DFT results

r2SCAN meta-GGA gives In4Sn (space group C2/m) (-1.5% biaxial strain in the (001) plane) a lattice constant a of 5.506 Å, a lattice constant b of 3.438 Å, a lattice constant c of 13.85 Å, a density of 7.325 g/cm³, a mean distance to the nearest neighbour of 3.246 Å and a longest distance from In to its first shell of neighbours of 3.795 Å.

r2SCAN meta-GGA gives ordered Cd0.8Zn0.2S (space group No. 119) (-1.6% isotropic strain within the (001) plane) a lattice constant a of 4.007 Å, a lattice constant c of 29.80 Å, a density of 4.687 g/cm³, a mean distance to the nearest neighbour of 2.481 Å, a shortest distance from S to its first shell of neighbours of 2.363 Å and a longest distance from S to its first shell of neighbours of 2.535 Å.

r2SCAN meta-GGA gives Rb substituting for K in KBe2BO3F2 (space group R32) (1 in 4) a lattice constant a of 4.434 Å, a lattice constant c of 18.76 Å, a mean distance from the doped site to its 6 nearest neighbours of 2.823 Å and a change in volume per atom of 1.978 %.

r2SCAN meta-GGA predicts that Mo2Ta2CN (space group No. 44) has a lattice constant a of 4.337 Å, a lattice constant b of 4.362 Å, a lattice constant c of 8.079 Å, a density of 12.60 g/cm³ and a mean distance to the nearest neighbour of 2.111 Å.

r2SCAN0 gives tetragonal TlInSe2 (space group I4/mcm) a lattice constant a of 8.163 Å and a lattice constant c of 6.876 Å. In experiments on it, a = 8.075, c = 6.847 Å (diffraction).

HSE06 hybrid DFT gives ZnCd2BeTe4 (space group No. 160) (+1% isotropic strain within the (0001) plane) a lattice constant a of 4.435 Å, a lattice constant c of 43.38 Å, a density of 5.458 g/cm³, a mean distance to the nearest neighbour of 2.633 Å, a shortest distance from Be to its first shell of neighbours of 2.419 Å and a longest distance from Be to its first shell of neighbours of 2.650 Å.

r2SCAN meta-GGA gives NiAs-type AlAs (space group P63/mmc) a lattice constant a of 3.761 Å, a lattice constant c of 5.901 Å, a density of 4.681 g/cm³, a mean distance to the nearest neighbour of 2.625 Å, a shortest distance from Al to its first shell of neighbours of 2.625 Å and a longest distance from Al to its first shell of neighbours of 2.625 Å. As measured, AlAs (phase not stated) has a density of 3760 kg/m³ (4 K).

r2SCAN meta-GGA predicts that In2Ag3Au (space group No. 6) has a lattice constant a of 5.024 Å, a lattice constant b of 3.212 Å, a lattice constant c of 7.328 Å, a density of 10.87 g/cm³, a mean distance to the nearest neighbour of 2.898 Å and a β of the conventional cell of 104.2 °.

B3LYP gives gallium tribromide (space group No. 14) (remark: it relaxed far from the starting structure) a lattice constant a of 13.186 Å, a lattice constant b of 9.596 Å, a lattice constant c of 17.904 Å and a cell angle β of 110.50 degrees.

r2SCAN meta-GGA predicts that GaPt6Ta (space group No. 123) has a lattice constant a of 3.950 Å, a lattice constant c of 7.858 Å, a density of 19.25 g/cm³ and a mean distance to the nearest neighbour of 2.770 Å.

optB86b-vdW predicts that OsCa3LiO6 (space group No. 167) has a lattice constant a of 9.232 Å and a lattice constant c of 10.737 Å. When it is measured, a = 9.274, c = 10.78 Å (290 K, diffraction).

DFT (PBEsol) predicts that In5Ag4 (space group No. 12) has a lattice constant a of 10.61 Å, a lattice constant b of 3.278 Å, a lattice constant c of 11.70 Å, a density of 8.665 g/cm³, a mean distance to the nearest neighbour of 2.833 Å and a β of the conventional cell of 108.7 °.

r2SCAN meta-GGA predicts that Al3Pd5 (space group No. 65) has a lattice constant a of 7.212 Å, a lattice constant b of 8.052 Å, a lattice constant c of 3.950 Å, a density of 8.876 g/cm³ and a mean distance to the nearest neighbour of 2.593 Å. In experiments on Al3Pd5 (Pbam), the density is 9.073 g/cm³ (X-ray).

r2SCAN+D3(BJ) predicts that TaNb2WS8 (space group Imm2) has a lattice constant a of 3.291 Å, a lattice constant b of 24.48 Å and a lattice constant c of 5.701 Å.

r2SCAN meta-GGA gives Cd5OS4 (space group I-4m2) a lattice constant a of 4.094 Å, a lattice constant c of 27.63 Å, a density of 5.067 g/cm³ and a mean distance to the nearest neighbour of 2.448 Å.

HSE06 hybrid DFT predicts that C15 Rh2Ho has a lattice constant a of 7.440 Å. Experiment gives Rh2Ho (Fd-3m) a = 7.426 Å (C15 Cu2Mg type).

DFT (PBE) gives B2 AuY a lattice constant a of 3.606 Å. Experimentally, it has a = 3.559 Å (diffraction).

DFT (PBEsol) gives Sn4Au4EuSr (space group No. 99) a lattice constant a of 4.609 Å, a lattice constant c of 11.38 Å, a density of 10.32 g/cm³ and a mean distance to the nearest neighbour of 2.854 Å.

r2SCAN meta-GGA predicts that Ba-site Sr (next to 2 Ga and 6 Pt) in GaPt3Ba3 (space group No. 2) (1 out of 12) has a lattice constant a of 4.476 Å, a lattice constant b of 6.363 Å, a lattice constant c of 14.97 Å, a mean distance from the doped site to its 8 nearest neighbours of 3.318 Å and a change in volume per atom of -0.833 %.

r2SCAN meta-GGA gives In2Zr6N (space group No. 123) a lattice constant a of 4.492 Å, a lattice constant c of 8.991 Å, a density of 7.239 g/cm³, a mean distance to the nearest neighbour of 2.663 Å, a shortest distance from Zr to its first shell of neighbours of 2.246 Å and a longest distance from Zr to its first shell of neighbours of 3.177 Å.

r2SCAN meta-GGA predicts that In-site Cd (site 3 of 3) in In6Ni (space group No. 123) (1 out of 24) (remark: doubtful: the cells may differ in a second way, such as a distortion that only some of them made, so their differences needn't come from the stated change) has a lattice constant a of 4.443 Å, a lattice constant c of 8.283 Å and a change in volume per atom of 0.071 %.

r2SCAN meta-GGA gives SnCoCuAg (space group No. 47) a lattice constant a of 3.504 Å, a lattice constant b of 3.960 Å, a lattice constant c of 4.254 Å, a density of 9.820 g/cm³, a mean distance to the nearest neighbour of 2.644 Å and a mean distance from Ag to its 12 nearest neighbours of 2.768 Å.

r2SCAN meta-GGA gives CdIr7 (space group No. 71) a lattice constant a of 5.493 Å, a lattice constant b of 5.498 Å, a lattice constant c of 7.771 Å, a density of 20.63 g/cm³, a mean distance to the nearest neighbour of 2.747 Å and a mean distance from Cd to its 12 nearest neighbours of 2.748 Å.

r2SCAN+D3(BJ) gives C18H8N4O2 (space group C2/m) (-1% uniaxial strain along [100]) a lattice constant a of 10.24 Å, a lattice constant b of 15.96 Å, a lattice constant c of 3.748 Å, a density of 1.697 g/cm³, a mean distance to the nearest neighbour of 1.201 Å and a shortest distance from N to its first shell of neighbours of 1.311 Å. Measurements on C18H8N4O2 (C2/m) find a = 10.591, b = 16.035, c = 3.802 Å (296 K, X-ray diffraction, on the paper's own axes).